crystal; symmetry; method; remark; result; experiment
glassy In-Ge-Zn-O (cation ratio In:Ge:Zn = 65:22:13); -; r2SCAN+rVV10; a learned potential made the glass; "minimum thermal conductivity at room temperature (Cahill-Pohl model) 0.90 W m⁻¹ K⁻¹; glass-limit thermal conductivity from Cahill's formula for T ≫ ΘD 1.0 W m⁻¹ K⁻¹; longitudinal sound speed cL 4.98 km s⁻¹; transverse speed of sound 2.49 km s⁻¹"; -
beta-Fe₂O₅P; -; r2SCAN+U; -; "maximum local magnetic moment 3.81 Bohr magnetons; magnetic polarization J 0.00 T; unsigned degree of spin polarisation at EF 0.00 %; energy by which FM order is favored over the best competing order -52 meV per magnetic atom"; Fe2O5P (Pnma): ordered moment = 4.22 μB (for Fe, the larger of two iron sites, at 12.1 K)
CrV₅; Cmmm; r2SCAN; -; "electron occupation of the 3d subshell per vanadium atom 4.0; occupied V 3d band centre relative to EF -1.46 eV; electron occupation of the 3d subshell per chromium atom 5.3; occupied Cr 3d band centre relative to EF -1.54 eV"; -
AlAs₂Ga₄P₃; Imm2; r2SCAN; -; bulk modulus B0 82 GPa; -